Computed values

Calculations on Mn3WN4 [Pmn21] with r2SCAN yield a density of 6.63 g/cc and a cohesive energy per atom of 5.23 eV/atom.
With r2SCAN, we obtain for Ag2CdTiS2Se2 [Fmm2] a density of 4.990 g/cc, a ⟨dNN⟩ of 2.410 Å, a lattice parameter along the a axis of 8.120 Å, a lattice parameter b of 8.345 Å, a lattice parameter c of 11.75 Å and a mean Ti-site bond distance (CN = 4) of 2.344 Å.
With r²SCAN+rVV10, we obtain for Pt2InTe3 [P-3m1] a density of 9.91 g/cc, a ΔE vs. competing phases of 1 meV per atom, a cohesive energy per atom of 4.22 eV/atom and a Fermi-level density of states of 0.26 per eV per atom.
Calculations on FeCo3 [Immm] with r2SCAN yield a density of 8.64 g/cc, a ΔE vs. competing phases of 9 meV per atom, a cohesive energy per atom of 4.81 eV/atom and a Fermi-level density of states of 0.71 per eV per atom.
With r2SCAN, we obtain for Sr2Tl [P-62m] a density of 5.21 g/cc, a ΔE vs. competing phases of 17 meV per atom, a cohesive energy per atom of 2.28 eV/atom and a Fermi-level density of states of 0.43 per eV per atom.
Calculations on glassy Fe-B-Si-C (13.5 at.% B, 3.5 at.% Si and 2 at.% C, balance Fe) with r2SCAN (remark: a learned potential made the glass) yield a density of 7.26 g/cc.
Calculations on Sc2GeAsO2 [P21/m] with r2SCAN yield a density of 4.77 g/cc, a cohesive energy per atom of 5.75 eV/atom and a Fermi-level density of states of 0.156 per eV per atom.
With r2SCAN, we obtain for B1 VC a density of 5.87 g/cc, a ΔE vs. competing phases of 72 meV per atom, a cohesive energy per atom of 6.68 eV/atom and a Fermi-level density of states of 0.54 per eV per atom. Experiment gives it a density of 5.81 g/cm³ and a cohesive energy of 6.9 eV per atom (cubic, atomization energy from thermochemical data at 298 K).
With PBEsol, we obtain for HfPd2Al [P63/mmc] a density of 10.52 g/cc, a ⟨dNN⟩ of 2.623 Å, a lattice parameter along the a axis of 4.249 Å, a lattice parameter c of 8.444 Å and a min. NN distance for Pd of 2.559 Å.
Calculations on Nb3Al2Mo3 [Immm] with r2SCAN yield a density of 7.873 g/cc, a ⟨dNN⟩ of 2.716 Å, a lattice parameter along the a axis of 3.303 Å, a lattice parameter b of 4.428 Å, a lattice parameter c of 17.89 Å and a mean Al-site bond distance (CN = 14) of 2.927 Å.
With r²SCAN+rVV10, we obtain for SiAlON glass (36.1 at.% Si, 4.5 at.% Al, 20.2 at.% O and 39.2 at.% N) (remark: a learned potential made the glass) a density of 2.844 g/cc, a Young's modulus of 182.089 GPa, an average cation coordination of 3.996, a mean bond length ⟨d⟩ of 1.726 Å and an energy of formation ΔEf of -1.627 eV/atom.
Calculations on Ca2OSe [Pmmm] with r2SCAN yield a density of 3.60 g/cc, a ΔE vs. competing phases of 109 meV per atom and a cohesive energy per atom of 5.05 eV/atom.
With r²SCAN+rVV10, we obtain for Al-La-O glass (cation ratio Al:La = 50:50) (remark: a learned potential made the glass) a density of 5.029 g/cc, a Young's modulus of 100.576 GPa, an average cation coordination of 5.625, a mean bond length ⟨d⟩ of 2.226 Å and an energy of formation ΔEf of -3.502 eV/atom.
With r2SCAN, we obtain for CsLi4Mg2V3Si12O36 [C2] a density of 2.77 g/cc, a ΔE vs. competing phases of 6 meV per atom and a cohesive energy per atom of 6.03 eV/atom.
Calculations on Ti2Co3Mg2 [R3m] with r2SCAN yield a density of 5.107 g/cc, a ⟨dNN⟩ of 2.586 Å, a lattice parameter along the a axis of 2.854 Å, a lattice parameter c of 44.40 Å and a mean Mg-site bond distance (CN = 12) of 2.828 Å.
With r2SCAN, we obtain for antiperovskite Sc3InN a density of 4.95 g/cc, a ΔE vs. competing phases of -113 meV per atom, a cohesive energy per atom of 5.13 eV/atom and a Fermi-level density of states of 0.47 per eV per atom.
Calculations on Zr2TiGa [P4/mmm] with r2SCAN yield a density of 6.531 g/cc, a ⟨dNN⟩ of 2.985 Å, a lattice parameter along the a axis of 4.284 Å, a lattice parameter c of 4.157 Å and a mean Ga-site bond distance (CN = 12) of 2.999 Å.
With r²SCAN+rVV10, we obtain for amorphous Ga48In28Sn24 oxide (remark: a learned potential made the glass) a density of 6.21 g/cc.
With r2SCAN, we obtain for Nb5InC2 [Immm] a density of 8.25 g/cc, a ΔE vs. competing phases of 181 meV per atom, a cohesive energy per atom of 6.53 eV/atom and a Fermi-level density of states of 0.37 per eV per atom.
Calculations on CsBeVS3 [P63/mmc] with r2SCAN yield a density of 3.72 g/cc, a ΔE vs. competing phases of 229 meV per atom and a cohesive energy per atom of 4.11 eV/atom.
With r²SCAN+U+rVV10, we obtain for KNi2CoO4 [Cmmm] a density of 5.82 g/cc and a ΔE vs. competing phases of 129 meV per atom.
Calculations on V7Co6 [R-3m] with r2SCAN yield a density of 7.74 g/cc.
Calculations on Pr2Ga2Ge [Immm] with r2SCAN yield a density of 6.85 g/cc, a ΔE vs. competing phases of 224 meV per atom and a Fermi-level density of states of 0.45 per eV per atom.
With r2SCAN, we obtain for Ag2InGaTe2Se2 [C2] a density of 5.76 g/cc, a ΔE vs. competing phases of 24 meV per atom and a cohesive energy per atom of 3.01 eV/atom.
Calculations on SiLaZrON glass (20.2 at.% Si, 11.2 at.% La, 7.4 at.% Zr, 39.8 at.% O and 21.4 at.% N) with r²SCAN+rVV10 (remark: a learned potential made the glass) yield a density of 4.60 g/cc.
Calculations on amorphous Sn45Ga28Si20Hf7 oxide with r²SCAN+rVV10 (remark: a learned potential made the glass) yield a density of 5.589 g/cc, a Young's modulus of 107.197 GPa, an average cation coordination of 5.202, a mean bond length ⟨d⟩ of 1.962 Å and an energy of formation ΔEf of -2.164 eV/atom.
Calculations on Xe [P63/mmc] with HSE06+D3 (remark: doubtful: the cell may not be fully relaxed) yield a density of 3.029 g/cc, a ⟨dNN⟩ of 4.668 Å, a lattice parameter along the a axis of 4.668 Å, a lattice parameter c of 7.630 Å and a min. NN distance for Xe of 4.668 Å. In experiments on Xe (P63/mmc), a = 4.34 Å (film, 26 K). In experiments on Xe (solid, Fm-3m), the density is 3.77 g/cm³ (solidified gas).
Calculations on rhombohedral Bi2Te3 with rev-vdW-DF2 yield a density of 7.62 g/cc and a ΔE vs. competing phases of -55 meV per atom. When Bi2Te3 (R-3m) is measured, the density is 7.862 g/cm³ (tellurobismuthite, Bi2Te2S type, 298 K, X-ray diffraction).
Calculations on spinel MgV2O4 [Fd-3m] with r2SCAN yield a density of 4.27 g/cc, a ΔE vs. competing phases of -20 meV per atom and a cohesive energy per atom of 5.97 eV/atom. In the lab, it shows a density of 4.246 g/cm³ (spinel, X-ray density).
With r2SCAN, we obtain for WV3C4 [P-6m2] a density of 8.367 g/cc, a ⟨dNN⟩ of 2.123 Å, a lattice parameter along the a axis of 5.706 Å, a lattice parameter c of 2.708 Å and a mean V-site bond distance (CN = 6) of 2.125 Å.
With r2SCAN, we obtain for LaYMnRh2 [Pmmm] (1/1 SL) a density of 7.594 g/cc, a ⟨dNN⟩ of 2.759 Å, a lattice parameter along the a axis of 4.199 Å, a lattice parameter b of 5.963 Å, a lattice parameter c of 8.534 Å and an average distance from Y to its 15 nearest neighbors of 3.333 Å.
With r²SCAN+rVV10, we obtain for SiCaAlON glass (25 at.% Si, 16 at.% Ca, 2.2 at.% Al, 31.8 at.% O and 25 at.% N) (remark: a learned potential made the glass) a density of 2.87 g/cc.